[r²SCAN] rhombohedral Mg2Sc3CrS8 [R-3m, No. 166]: Sc NQCC (absolute value) = 4.60 MHz, highest Sc NQR frequency = 0.970 MHz, electric field gradient Vzz at Cr = 0.61 ×10²¹ V/m², η of the EFG at Cr = 0.00, Cr NQCC (absolute value) = 2.22 MHz, highest Cr NQR frequency = 1.11 MHz
[HSE] hexagonal calcium zinc oxysulfide (CaZnOS) [P6_3mc, No. 186]: calculated bandgap = 4.0 eV [experiment: optical gap 4.5 eV (the peak of the host exciton's band, not its onset, at 10 K, by luminescence excitation spectroscopy, on a powder)]
[r2SCAN+rVV10] Pm-3m PrHg(100) on Fm-3m BaF2(111), fit 3 (remark: this method failed a lab check: work of separation): work of separation = 0.764 J/m^2
[PBEsol, with HSE06's band energies] B1 calcium polonide, carriers: electrons: electron mobility along the highest-mobility axis (full matrix elements) = 120 cm²/Vs, weighted electron mobility μ(m*_DOS/me)^(3/2) = 100 cm²/Vs, electron momentum scattering time = 24 fs, abs(S) at ne = 10¹⁸ cm⁻³ (same model) = 440 uV/K, acoustic-mode share of the resistance to electron transport, to the nearest 5 percent = 0.00 %, DOS effective mass m*d of electrons with HSE06 band energies = 0.88 m_0
[r²SCAN] cubic PdAlSi [F-43m, No. 216]: formation energy = -0.5 eV atom⁻¹
[r²SCAN] Na5LuMo4O16 [I41/a]: ΔE_hull = 0.0 meV atom⁻¹, cohesive energy = 5.40 eV atom⁻¹, mass density = 4.27 g/cm3
[r²SCAN] HfZrIr4Zn2 [P4/mmm]: (ρλ)_max (worst transport axis) = 70.2 ×10⁻¹⁶ Ω m²
[r2SCAN+U] Mg2Mn(PO4)2 [P21/c], (13-1) surface, ending in O over O, O and O, from the bulk band edges: surface ionisation energy = 6.5 eV
[r2SCAN with spin–orbit coupling] UO2F2 [R-3m], electrons (remark: The electrons are so heavy that they may hop rather than move in bands, which the calculation assumes): Seebeck coefficient α for a doping density of 1e+18/cm³ at 600 K = -865 uV/K, Seebeck coefficient α for a doping density of 1e+19/cm³ at 600 K = -666 uV/K, Seebeck coefficient α for a doping density of 1e+20/cm³ at 600 K = -468 uV/K, Seebeck coefficient α for a doping density of 1e+21/cm³ at 600 K = -267 uV/K
[r²SCAN] orthorhombic Ga5PSb4 [Imm2, No. 44]: lowest optical-branch frequency at the BZ center (negative for an imaginary mode) = 52.11 cm-1, lattice thermal conductivity (κxx + κyy + κzz)/3 at room temperature = 17.41 W/(m K), isotopically pure lattice thermal conductivity κ_pure at room temperature, averaged over x, y and z = 17.72 W/(m K)
[r2SCAN+rVV10] monoclinic LiPbAuSe2 [P2/c, No. 13]: conduction-band effective mass at 3° from the c axis = 0.23 m_0, electron effective mass along [010] = 0.32 m_0, mn* at 3° to the bc-plane normal = 0.49 m_0
[r²SCAN] cubic Cr3Ga [Pm-3n, No. 223], (111) slab, a half-occupied layer of Ga termination above 3 Cr: mean of the two principal surface stresses (tension positive) = 0.8 N/m